We ran PBE+D3 on the (11-20) surface of Al2PAs [R3m] (9.9 Å film) and found that its surface ionization energy is 5.4 eV.

We ran HSE06 on Li4WO5 (lithium tungsten oxide) [I4/m, No. 87] and found that its calculated least direct gap is 4.31 eV and its density is 5.48 g/cm³. In the lab, Li4WO5 (P-1) shows an optical gap of 4.12 eV (powder, absorption onset in UV-Vis diffuse reflectance).

We ran r²SCAN on B1 Ca1 N1 Pd1 [P4/nmm, No. 129] and found that its calculated band gap is 0.0 eV.

We ran PBEsol on RhCuGaAl intermetallic [Cmme, No. 67] and found that its phonon-limited resistivity at 300 K is 17 μΩ cm.

We ran PBEsol on In2O3: In2O3 with 2 Sn added and 3 In removed, in charge state −1, structure 5093fa and found that its energy from the start is -0.38 eV.

When BaCaGe (barium calcium germanide) [P4/nmm, No. 129] (temperature: 300) is calculated with a constant relaxation time in r²SCAN with spin-orbit coupling, the Seebeck coefficient without doping at 300 K is -211 μV/K.

When LiSnF3 [R3m] is calculated with DD-r²SCANH with spin-orbit coupling, the calculated band gap is 6.4 eV.

When D019 Fe3Sn [P63/mmc, No. 194] is calculated with r²SCAN, the spin polarisation of the current is 74 %, the lowest plasma frequency of any direction is 5.00 eV, the highest plasma frequency of any direction is 5.62 eV, the resistivity times mean free path is 11.8 10⁻¹⁶ Ω m², the resistivity times mean free path, along the best axis is 9.8 10⁻¹⁶ Ω m² and the resistivity times mean free path, along the worst axis is 13.0 10⁻¹⁶ Ω m².

When Tl3SeI [I4mm] is calculated with r²SCAN+rVV10, the density is 8.48 g/cm³ and the cohesive energy is 2.70 eV/atom.

When the NaCl-type cerium phosphide (100) surface is calculated with r²SCAN+rVV10, the surface energy is 1.1 J/m2.

When LuReSi (lutetium rhenium silicide) [Pnma, No. 62] is calculated with r²SCAN, the share of sunlight that a flat surface absorbs is 48 %, the plasmonic quality −ε1/ε2 at 633 nm is 0.00, the reflectance at 633 nm is 50 % and the transmittance of daylight through a film 10 nm thick is 21 %.

We ran r²SCAN on tetrasodium orthosilicate (Na4SiO4) [Cmcm, No. 63] and found that its energy of formation is -2.2 eV/atom. As measured, Na4SiO4 (P-1) has a formation enthalpy of -2083 kJ/mol (298 K).

We ran PBEsol on SrCa2Hg2 intermetallic [I4/mmm, No. 139] (wavelength: 532, thickness: 10) and found that its chroma C* is 1, its share of sunlight that a flat surface absorbs is 30 %, its transmittance of daylight through a film 10 nm thick is 44 %, its width of the hyperbolic range of photon energy is 0.00 eV and its contrast of the reflectance between polarisations at 532 nm is 1 points.

We ran Boltzmann equation in r²SCAN on SrBe2N2 (strontium beryllium nitride) [I4/mcm, No. 140] (temperature: 300) and found that its mean lattice thermal conductivity at 300 K by the Boltzmann equation in r2SCAN is 15.63 W/(m K).

When cubic zinc sulphide is calculated with LDA, the calculated band gap is 2.1 eV. When it is measured, the band gap is 3.6 eV (β, 0 K).

When Al6P5N [P31m] is calculated with PET-OMat-S (machine-learned potential), the longitudinal speed of sound in a polycrystal is 8.059 km/s, the transverse speed of sound in a polycrystal is 4.524 km/s and the elastic Debye temperature is 565.0 K.

We ran BLYP on C1 N1 Zr2 [R3m, No. 160] and found that its density of states within about 0.2 eV of the Fermi level is 0.426 states/eV per atom and its mean Fermi velocity is 4.172 10⁵ m/s.

We ran PBE+D3(BJ) on a 2D sheet of Pt1 S1 Se1 (two layers, turned 180°, Se over Pt) and found that its binding energy of the two layers is 0.485 J/m².

When RbHSe [P21/m] is calculated with DD-r²SCANH with spin-orbit coupling, the calculated band gap is 5.1 eV.

We ran r²SCAN on Ni3Sb (nickel antimonide) [I4/mmm, No. 139] and found that its density is 9.82 g/cm³, its cohesive energy is 4.23 eV/atom and its states at Fermi level is 0.36 per eV per atom.

We ran r²SCAN on wulfenite (lead(II) molybdate) [I41/a, No. 88] and found that its density is 6.79 g/cm³, its energy above competing phases is -87 meV/atom and its cohesive energy is 5.28 eV/atom. Measurements on it find a density of 6.95 g/cm³ (scheelite, 298 K).

We ran r²SCAN on CaAuZn [Pnma] and found that its share of sunlight that a flat surface absorbs is 32 %, its plasmonic quality −ε1/ε2 at 250 nm is 0.00, its reflectance at 250 nm is 31 %, its transmittance of daylight through a film 10 nm thick is 27 % and its contrast of the reflectance between polarisations at 250 nm is 3 points.

We ran r²SCAN+rVV10 on CsCuF6 (cesium copper fluoride) [R-3, No. 148] and found that its density is 4.15 g/cm³, its energy above competing phases is 29 meV/atom and its cohesive energy is 2.96 eV/atom.

When As1 Fe2 P1 Se6 [Cm, No. 8] is calculated with optB88-vdW, the density of states within about 0.2 eV of the Fermi level is 0.686 states/eV per atom.

We ran r²SCAN on Tl2ScTa3O10 (thallium scandium tantalum oxide) [Cm, No. 8] and found that its density is 7.77 g/cm³ and its cohesive energy is 6.57 eV/atom.

We ran BKS (force field) on β-cristobalite silicon dioxide [I-42d, No. 122] (+2.25% biaxial strain in the (001) plane, other dimensions held) (remark: doubtful) and found that its energy relative to the unstrained cell is 18.68 meV/atom and its mean in-plane stress, positive in tension is 7.526 GPa.

When BeZnSe2 [R3m] (+1.5% biaxial strain in the (0001) plane) is calculated with PBE0@PBE, the calculated band gap is 4.1 eV.

When Na2Ni3As3 (sodium nickel arsenide) [P-6m2, No. 187] is calculated with r²SCAN+rVV10, the density is 5.15 g/cm³, the cohesive energy is 3.63 eV/atom and the states at Fermi level is 0.53 per eV per atom.

When C1 Hf2 N1 [R-3m, No. 166] is calculated with linear response in PBEsol, the electron-phonon coupling λ is 0.42.

When antifluorite lithium selenide (+2% uniaxial strain along [111], other dimensions held) is calculated with GW (G0W0 from PBE), the calculated band gap is 4.4 eV.

We ran PBE on B13 C2 [R-3m, No. 166] and found that its lowest optical phonon at the zone centre (negative if imaginary) is 361.3 cm⁻¹.

We ran r²SCAN on LiCoSb [F-43m] and found that its net moment is 0.0 μB/atom.